compound	symmetry	system	functional	remark	result	expt.
BaNi12B6	R-3m	-	r2SCAN	-	interband ε2 (3 eV) 11; interband ε2 (5 eV) 6.7	-
Ca2(CO3)F2	Pbcn, orthorhombic	-	r2SCAN	without LO-TO splitting	highest zone-center phonon frequency 1534 cm-1	-
BaPd2S4	P21/m, monoclinic	Br_S center, 2e site (0.8, 0.25, 0.51)	r2SCAN with HSE06 band edges	-	zero phonon line (electron capture at charge +1) 0.92 eV; relaxation energy (electron capture at charge +1) 0.37 eV; mean phonon energy (electron capture at charge +1) 18 meV; lower bound on the Huang Rhys factor (electron capture at charge +1) 20.7; classical barrier to nonradiative capture (electron capture at charge +1) 0.21 eV; emission peak if radiative (electron capture at charge +1) 0.55 eV	-
PdSe2	Pa-3	As substituting for Pd, 1 in 8	MACE-MPA-0 (machine-learned potential)	-	substitution energy 1.3 eV	-
BaYOsO6	P312, trigonal	-	r2SCAN	-	mean electron effective mass 3.60 m_e	-
CrIr2Zn	P4/mmm, tetragonal	-	MACE-MPA-0 (machine-learned potential)	-	bulk modulus 256 GPa	-
Pr3Si2	P4/mbm, tetragonal	-	r2SCAN	-	absorption of a small sphere in water (400 to 700 nm) 17 μm²/μm³; absorption of a small sphere in water (700 to 1350 nm) 6.3 μm²/μm³	-
Ti2AuAl2	P4/mbm, tetragonal	-	r2SCAN	-	field gradient Vzz (Ti) -4.30 ×10²¹ V/m²; field gradient's asymmetry (Ti) 0.12; quadrupole coupling size (Ti) 25.7 MHz; highest NQR line (Ti) 5.50 MHz; field gradient Vzz (Al) -1.20 ×10²¹ V/m²; field gradient's asymmetry (Al) 0.27	-
GeNbTe4	Cmc21, orthorhombic	-	r2SCAN+rVV10	-	states at the Fermi level per eV per atom of its element (Ge 4s) 0.067; states at the Fermi level per eV per atom of its element (Ge 4p) 0.18; states at the Fermi level per eV per atom of its element (Nb 4d) 0.80; states at the Fermi level per eV per atom of its element (Te 5s) 0.022; states at the Fermi level per eV per atom of its element (Te 5p) 0.46	-
BiSc2NpO8	Cmmm, orthorhombic	-	r2SCAN	-	hole mass (along b) 0.18 m_e; hole mass (along c) 5.4 m_e	-
LaInOSe2	Aem2, orthorhombic	neutral V_La center, 30-atom supercell, referenced to the pure elements	r2SCAN+D4	doubtful: it includes the strain energy of another functional's geometry	formation energy 12.3 eV	-
Sr2Co(BO3)2	C2/m	-	r2SCAN+U	-	Neel temperature 7.5 K; mean field temperature 22 K; Curie Weiss temperature -21 K	-
LuAlO3	Imma	neutral Lu vacancy, 40-atom cell, from the pure elements	r2SCAN+rVV10	-	formation energy 13.5 eV	-
Zn3InAlO6	R3m	-	HSE06	-	computed band gap 3.1 eV	-
Ti3Ir2Cu2Al	Pmm2, orthorhombic	-	PET-OMat-S (machine-learned potential)	-	volume 15 Å³/atom	-
HfZrS2Te2	P3m1, trigonal	-	rVV10	-	volume 28 Å³/atom	-
Sr2PtAl	R3m	+2% uniaxial strain along [11-20], other dimensions held	PBEsol	-	density of states within about 0.2 eV of the Fermi level 0.825 states/eV per atom; mean Fermi velocity 4.124 10⁵ m/s; energy relative to the unstrained cell 1.950 meV/atom; uniaxial stress, positive in tension 0.936 GPa	-
SrTeSe3	Pnma, orthorhombic	-	r2SCAN+rVV10	-	energy above hull 23 meV/atom; cohesive energy 3.48 eV/atom; density 5.58 g/cm³; formation energy with spin-orbit coupling -0.964 eV/atom	-
Hf6RuGa2	P-62m, hexagonal	-	r2SCAN	-	electrons per atom (filled shells, Ga 4p) 2.5; band centre from the Fermi level (filled shells, Ga 4p) -2.39 eV	-
CuIn2GeO6	P1, triclinic	-	r2SCAN+U	-	formation energy -1.6 eV/atom	-
ZnNi2Se3	P-3m1, trigonal	-	r2SCAN	-	field gradient Vzz (Zn) -2.64 ×10²¹ V/m²; field gradient's asymmetry (Zn) 0.00; quadrupole coupling size (Zn) 7.78 MHz; highest NQR line (Zn) 2.33 MHz; field gradient Vzz (Se) -5.45 ×10²¹ V/m²; field gradient's asymmetry (Se) 0.43	-
YPd2Al	P63/mmc, hexagonal	ε_biax = +2% in the (0001) plane	r2SCAN-L	-	density of states within about 0.2 eV of the Fermi level 0.575 states/eV per atom; mean in-plane stress, positive in tension 3.526 GPa	-
ZnRh2Se4	Fd-3m, cubic	Rh_i center, at the defect's most favorable μ limit	r2SCAN with HSE06 band edges	further charges may be stable	formation energy with Fermi level at valence band top (charge +1) 1.48 eV; formation energy with Fermi level at valence band top (charge 0) 2.36 eV	-
Mg2Sn2As3P	C2	-	r2SCAN+rVV10 with HSE06 band edges	-	p type limit above valence band 0.48 eV; n type limit below conduction band -0.08 eV	-
alpha-cadmium chromate	-	-	the Bethe-Salpeter equation (on r2SCAN's bands)	-	binding energy of the lowest singlet exciton by the Bethe-Salpeter equation 1.264 eV; height of the lowest singlet exciton above the lowest triplet 479.8 meV; best-polarised oscillator strength of the first bright exciton 2.3 per nm³; total oscillator strength of the first bright exciton 0.77 per nm³; separation of the lowest singlet from the first that isn't dark 0.000 meV; height of the first bright exciton above the lowest singlet 272 meV	-
langasite (La3Ga5SiO14)	P3, trigonal	-	HSE06	-	electronic permittivity 3.53; refractive index 1.88; birefringence 0.010; reflectance below the gap 0.093; electronic polarisability 32.2 Å³ per formula unit	La3Ga5SiO14 (P321): size of the birefringence 0.0112 (at 589.3 nm, optically positive, prism goniometry); La3Ga5SiO14 (langasite, P321): refractive index 1.909 (single crystal, at 589 nm, in the basal plane, 298 K)
R-3c CaCO3(21-34) on F-43m SiC(110)	-	-	r2SCAN+rVV10	-	work of separation 1.11 J/m²; shortest distance across 1.75 Å; interface dipole -1.19 eV	-
Mn3Si3O10	C2/c, monoclinic	-	r2SCAN+U shifted to the HSE06 gap	-	refractive index at long wavelengths 1.80; electronic permittivity 3.25; refractive index at 589 nm 1.85; birefringence at long wavelengths 0.132; birefringence at 589 nm 0.154; Abbe number 19	-
Ba4GaSb4	P42/nmc, tetragonal	-	r2SCAN+rVV10	-	states at the Fermi level 0.58 per eV per atom	-
CuGa0.5B0.5Se2	I-42d	random alloy	HSE06	-	computed band gap with spin-orbit coupling 1.96 eV	-
BaCu2MnCl8	C2/m, monoclinic	-	r2SCAN+U+rVV10	-	hole mass (along b) 0.56 m_e; hole mass (at 7° from the normal to the ab plane) 8.8 m_e; hole mass (at 7° from a) 17 m_e	-
Sn2SeTe	-	sheet	HSE12	-	computed smallest direct gap 0.966 eV	-